DFT results

Formula; Symmetry; Case; experimental value; Method; Remark; Result
α-ZnP2O6; C2/c; -; ZnP2O6 (amorphous): density = 2.88 g/cm³ (melt-quenched glass); r2SCAN+rVV10; -; "D_calc 3.68 g/cm^3; E_hull (compound itself excluded from the hull) -42 meV atom⁻¹; atomization energy per atom 5.14 eV per atom"
Cs3 Rb1 S1; Pm-3m, no. 221; -; -; r2SCAN+rVV10; -; "D_calc 2.54 g/cm^3; E_hull (compound itself excluded from the hull) 138 meV atom⁻¹; atomization energy per atom 1.88 eV per atom; electronic density of states at the Fermi level N(EF) 0.19 per eV per atom"
Mg1 O1; Fm-3m, no. 225; (110) face, 17.9 Å thick film; Mg1 O1 (Fm-3m): surface ionisation energy = 9.1 eV (UPS); DFT-PBEsol; -; surface ionization potential 4.67 eV
C2 Si1 Ti1; P3m1, no. 156; -; -; PET-MAD-S 1.6 (machine-learned potential); -; "Voigt–Reuss–Hill shear modulus 97.26 GPa; Hill Young's modulus EH 249.0 GPa; elastic stiffness c11 355.0 GPa; elastic stiffness c12 126.8 GPa; elastic stiffness c13 127.8 GPa; elastic stiffness c33 248.3 GPa"
rock-salt ScBi; Fm-3m; -; -; isotropic Eliashberg theory in PBEsol; -; Tc (isotropic Migdal–Eliashberg) 0.0 K
Au1 Si1 Y1; P63/mmc, no. 194; -; -; DFT-r2SCAN; -; net spin moment 0.00 μB per atom
C2 Os1 Th1; Amm2, no. 38; -; -; r2SCAN+rVV10; -; "D_calc 12.73 g/cm^3; E_hull (compound itself excluded from the hull) 117 meV atom⁻¹; atomization energy per atom 7.78 eV per atom; electronic density of states at the Fermi level N(EF) 0.218 per eV per atom"
rutile MgF2; P42/mnm; at 6 GPa; MgF2 (P42/mnm) at ambient pressure: band gap = 12.4 eV (reflectance); GW (G0W0 from PBE); -; calculated direct band gap 11.82 eV
Te3 Ti1; P21/m, no. 11; -; -; r2SCAN+rVV10; -; enthalpy of formation -0.58 eV per atom
Ti3Mo3Al2C4; P-3m1; -; -; DFT-PBEsol; -; "D_calc 6.114 g/cm^3; average nearest-neighbor distance 2.206 Å; a 3.007 Å; cell length c 18.50 Å; average distance from the Mo site to its first coordination shell 2.137 Å"
La4Pt3Ge4; Cm; -; -; DFT-r2SCAN; -; net spin moment 0.00 μB per atom
O5 Sr3 Ti1; C2, no. 5; -; -; derived from the RPA on formation and cohesion (on PBEsol's orbitals); -; RPA formation energy per O atom -5.73 eV
YMgSn; Pnma; -; -; DFT-r2SCAN; -; Fermi velocity vF 3.87 10⁵ m/s
Br1 O3 Rb1; R3m, no. 160; -; -; DFT-PBEsol; without LO-TO splitting; highest optical phonon frequency at Γ 772 cm^-1
La1 Rh3 Si2; Imma, no. 74; (101) face; -; DFT-r2SCAN; -; surface energy σ 1.68 J/m2
As2 Pt1 Rb2; Cmcm, no. 63; -; -; DFT-HSE06; -; calculated min. direct gap 1.29 eV
Bi2 In1 Na1 O6; R3, no. 146; -; -; DFT-r2SCAN; -; "shear modulus μ 49 GPa; elastic modulus (E) 127 GPa"
MnGeO3 ilmenite; -; at a pressure of 20 GPa; -; DFT-r2SCAN; -; net spin moment 0.00 μB per atom
Ag2 Ge5 Mg4 Pt4; I-4, no. 82; wavelength: 633, thickness: 10; -; PBEsol, from the optical spectrum; -; free-carrier plasma energy 4.49 eV
F5 Fe1 Pd1; P-1, no. 2; start: r²SCAN; -; G0W0 from r2SCAN; -; "G0W0 quasiparticle band gap (r2SCAN starting point) 3.77 eV; spin-conserving Eg^dir (G0W0/r²SCAN) 4.09 eV; CBM exchange splitting ΔEex (G₀W₀/r²SCAN) 0.28 eV; valence band edge spin splitting (G0W0 on r2SCAN) 0.37 eV"
ordered W0.5Mo0.5Te2; -; two-dimensional structure; -; MS2; -; electronic density of states near the Fermi level (within about 0.2 eV) 0.175 states/eV per atom
Bi2 Ni6 O11; P-1, no. 2; -; -; r2SCAN+U; -; "D_calc 7.34 g/cm^3; E_hull (compound itself excluded from the hull) 86 meV atom⁻¹"
Al5 Mo1 Ti2; P4/mmm, no. 123; -; -; DFT-PBEsol; -; bulk resistivity at room temperature 43.1 μΩ cm
Pd6Ga2C; Fm-3m; -; -; DFT-PBEsol; -; net spin moment 0.00 μB per atom